Calculated properties

Formula	Symmetry	System	Method	Remark	Result	expt.
rock-salt EuTe	Fm-3m	-	DFT (PBEsol)	-	polycrystalline shear modulus G 26.4 GPa; isotropic Young's modulus 64.6 GPa; isotropic transverse contraction ratio 0.224; C11 109 GPa; C12 3.8 GPa; C13 3.8 GPa	C11 = 93.6 GPa (77.6 K), C12 = 6.7 GPa (77.6 K)
Pt6Ca2Si	C2/m	-	PET-OMat-S (machine-learned potential)	-	Hill-averaged shear modulus GH 45.53 GPa; modulus of elasticity (Hill average) 123.3 GPa; ν (Hill average) 0.353; polycrystalline longitudinal sound velocity 3.919 km s⁻¹; transverse wave speed cT in a polycrystalline solid 1.865 km s⁻¹; elastic-constant Debye temperature TD 238.2 K	-
InGe4SbTe6	P-3m1	-	r2SCAN+rVV10	-	V/N 28 Å^3/atom	-
AlNaPo2	I4/mcm	-	r2SCAN+D3(BJ)-ATM	-	V/N 31 Å^3/atom	-
ZrNiCuSi2	I-4m2	-	AM05	-	density of states within about 0.2 eV of the Fermi energy 0.275 states/eV per atom	-
CaMnTi2O6	P42mc	at 300 K	r2SCAN+U	-	heat-carrier mean free path (median) 19 nm; median vg of heat-carrying phonons 4.1 km s⁻¹; median τph (heat carriers) 5.2 ps	-
cubic antiperovskite Ca3SiO	-	(100) slab, terminated by half a plane of Ca2O, with CaSi beneath	r2SCAN meta-GGA	The ionisation energy lies outside the usual range, so it may be wrong	surface energy σ 1.0 J/m^2	-
PtLi2H4	I4/mmm	-	r2SCAN meta-GGA	-	ΔE_hull 10 meV/atom; atomisation energy per atom 3.07 eV/atom; mass density 5.36 g cm⁻³; formation energy with SOC -0.471 eV/atom	-
hcp gold	-	uniaxial [11-20] strain of +1%	OFR2	-	density of states within about 0.2 eV of the Fermi energy 0.293 states/eV per atom; mean Fermi velocity ⟨vF⟩ 13.20 10⁵ m/s	-
Pd4NaAs3	Imm2	-	r2SCAN meta-GGA	-	ρλ along the worst axis 22.2 ×10⁻¹⁶ Ω m²	-
KHS (potassium hydrosulfide)	R3m	-	r2SCAN meta-GGA	-	V/N 23 Å^3/atom	-
Al2Sc6CO	Fm-3m	-	r2SCAN meta-GGA	-	electronic density of states at the Fermi level N(EF) 0.49 per eV per atom	-
GaAl2MoSc2	C2/m	-	HSE06 hybrid DFT	-	softest optical mode frequency at q = 0 (negative if unstable) 129.8 cm⁻¹	-
Cs2Sr2(CO3)3	I213	-	r2SCAN meta-GGA	-	V/N 16 Å^3/atom	-
Ga2InBa	Pnma	-	r2SCAN meta-GGA	-	principal component of the electric field gradient at the barium site -0.49 ×10²¹ V/m²; Ba quadrupolar asymmetry parameter ηQ 0.05; magnitude of e²qQ/h at the Ba site 2.81 MHz; highest zero-field quadrupole resonance frequency of the Ba nuclei 1.41 MHz; principal component of the electric field gradient at the indium site -3.82 ×10²¹ V/m²; In quadrupolar asymmetry parameter ηQ 0.58	-
ErTaO4	P2/c	-	r2SCAN meta-GGA	-	V/N 12 Å^3/atom	volume = 12.17 Å³/atom (diffraction)